First-principles data

## Fe2PtPdSi2 in P4mm, #99
PBEsol+SOC results
net moment: 0.6 μB per atom

## Ca3BN3 in P4/mmm, #123, calculated at 600 K
DFT-r2SCAN results
frequency below which heat is carried (50%): 112 cm-1
frequency below which heat is carried (90%): 270 cm-1

## thortveitite-type yttrium disilicate, Si 2p photoelectron line, reference: silicon, in space group 227
DFT-r2SCAN results
binding energy from the valence band top: 99.34 eV
binding energy shift: 0.55 eV
initial state part of the shift: -1.70 eV
screening part of the shift: 2.25 eV

## C8H18S2Te in C2/c
r2SCAN+rVV10 results
distance to the next valence band: 0.00 eV

## cubic ZnS(100)/hexagonal BeO(10-10) interface
r2SCAN+rVV10 results
work of separation: 0.48 J/m²
shortest distance across: 2.03 Å
interface dipole: 1.00 eV

## Mn3B4 in Immm, #71
r2SCAN, at 300 K with vibrations results
volume at 300 K with vibrations by r2SCAN: 8.23 Å³ per atom
experiment: volume = 8.24 Å³/atom (diffraction)

## C18H16 in C2/c
r2SCAN+rVV10 results
distance to the next valence band: 0.00 eV

## a-Al50N50 (at.%), C_{N} defect, mean value for the sites sampled
DFT-HSE06 results
remark: this method missed its lab check in oxides; a learned potential made the glass; only 2 of 6 sites gave a value
vertical level above valence band (charge 0 to +1): 0.10 eV
vertical level below conduction band (charge 0 to +1): 3.41 eV

## Ti5In2Bi in I4/mmm, Cd substituting for In, 1 in 8
r2SCAN+SOC results
remark: doubtful: it includes the strain energy of another functional's geometry
substitution energy: 0.5 eV

## Hg2CdS3 in Cc, Hg vacancy, site 4a at 0 0.25 0.5
r2SCAN+rVV10 with HSE06 band edges results
remark: further charges may be stable
transition level above valence band (+4/+2): 0.17 eV
transition level below conduction band (+4/+2): 0.78 eV
transition level above valence band (+2/0): 0.35 eV
transition level below conduction band (+2/0): 0.60 eV
transition level above valence band (0/-2): 0.63 eV
transition level below conduction band (0/-2): 0.32 eV

## Sr2ZnTl2Sn in Cm, #8
the RPA on a reaction (on r2SCAN's orbitals, with some energies from r2SCAN) results
remark: from its rivals
energy given off on taking up N2 by the RPA: 0.93 eV per molecule

## half-Heusler HfPdSn, pressurized to 1 GPa
r2SCANh results
theoretical band gap: 0.8 eV

## HgZnS2 in Pna21, #33
DFT-r2SCAN results
shear modulus: 23.6 GPa
Young's modulus: 63.4 GPa
Poisson ratio: 0.34
density: 6.09 g/cm³
hydrostatic bulk modulus: 67.6 GPa
universal anisotropy index: 0.25

## TeSe2 in C2, #5
r2SCAN+rVV10 results
density: 5.48 g/cm³
energy above competing phases: -5 meV/atom
cohesive energy: 2.65 eV/atom

## Sb3GaP4 in P3m1, on the lattice of In3GaP4
DFT-r2SCAN results
lowest optical phonon at the zone centre (negative if imaginary): -59.68 cm⁻¹

## CeAgF5 in C2/c, #15
DFT-r2SCAN results
electrons per atom (filled shells, Ag 4d): 9.9
band centre from the valence band top (filled shells, Ag 4d): -0.81 eV
electrons per atom (filled shells, Ce 5d): 1.1
band centre from the valence band top (filled shells, Ce 5d): -4.63 eV
electrons per atom (filled shells, Ce 4f): 0.8
band centre from the valence band top (filled shells, Ce 4f): -3.09 eV

## La2Pt3AgGe4 in P-4m2
DFT-r2SCAN results
resistivity times mean free path along worst axis: 24.9 ×10⁻¹⁶ Ω m²

## Ta2V3Fe in R-3m, #166
MS-PBEl results
energy of formation: -0.2 eV per atom

## zinc thiogallate in P-42m, #111, N_{S} defect
DFT-HSE06 results
transition level above valence band (0/-1): 1.34 eV
transition level below conduction band (0/-1): 1.84 eV

## YAuGeS3 in Pnma, #62, calculated at 300 K
DFT-r2SCAN results
lattice thermal conductivity: 0.65 W/(m K)
isotopically pure lattice thermal conductivity: 0.66 W/(m K)
lattice thermal conductivity in 100 nm grains: 0.61 W/(m K)
lattice thermal diffusivity: 0.38 mm²/s
isochoric heat capacity: 1.71 MJ/(m³ K)
heat capacity weighted anharmonic linewidth percent of frequency: 7.1

## barium arsenate in R-3m, #166, Vac_{O} defect, 18h site at (0.16, 0.84, 0.57)
DFT-HSE06 results
remark: further charges may be stable
transition level above valence band (+2/0): 2.55 eV
transition level below conduction band (+2/0): 3.73 eV

## Fe2Pt2O7 in Fd-3m, #227
r2SCAN+U results
field gradient Vzz (Fe): -3.91 ×10²¹ V/m²
field gradient's asymmetry (Fe): 0.05

## a-Hf0.9Tm0.1O1.95/4H-SiC interface
r2SCAN with hybrid band edges results
remark: a learned potential made the glass; 4f levels left out
hole barrier: 2.271 eV

## Zn5SCl4 in I41/a, #88
r2SCAN+U, scaled to measurement results
energy of Mn²⁺'s emission from r2SCAN+U: 2.24 eV

## diamond cubic silicon in Fd-3m, #227, C_{i}-Sn_{Si} associate
DFT-HSE06 results
binding energy (positive if they attract) (Sn_Si(0) + C_i(+1) → Sn_Si–C_i(+1)): 0.41 eV
binding energy (positive if they attract) (Sn_Si(0) + C_i(0) → Sn_Si–C_i(0)): 0.41 eV
binding energy (positive if they attract) (Sn_Si(0) + C_i(-1) → Sn_Si–C_i(-1)): 0.36 eV

## Mg3Ga in Pm-3m, #221
DFT-PBEsol results
energy of formation: -0.1 eV per atom

## MnP4 in Cc
DFT-r2SCAN results
refractive indices for light polarised (at θ = 75° from z and φ = 180° from x): 4.047
refractive indices for light polarised (along b): 4.079
refractive indices for light polarised (at θ = 15° from z and φ = 0° from x): 4.203

## Ba2Mg(BO3)2 in R-3m, #166, Li_{Mg} defect
r2SCAN with HSE06 band edges results
remark: further charges may be stable
transition level above valence band (0/-1): 0.95 eV
transition level below conduction band (0/-1): 5.65 eV

## Sc4TiRh5 in P4/mmm, #123
DFT-r2SCAN results
states at the Fermi level per eV per atom of its element (Sc 3d): 0.31
states at the Fermi level per eV per atom of its element (Ti 3d): 1.42
states at the Fermi level per eV per atom of its element (Rh 4d): 0.40

## PbB2O3F2 in P31m
DFT-r2SCAN results
highest phonon frequency: 1160 cm-1
highest longitudinal phonon frequency at gamma: 1143 cm-1
mean phonon frequency: 527 cm-1
Debye temperature of the mean phonon frequency: 1012 K
widest phonon gap: 77 cm-1
zero point energy: 98.1 meV/atom

## Nb3Si in I-4, #82
DFT-r2SCAN results
net moment: 0.0 μB per atom

## tetragonal Ti5Se4(100)/cubic ZrO2(111) interface
r2SCAN+rVV10 results
remark: this method failed a lab check: work of separation
work of separation: 0.527 J/m²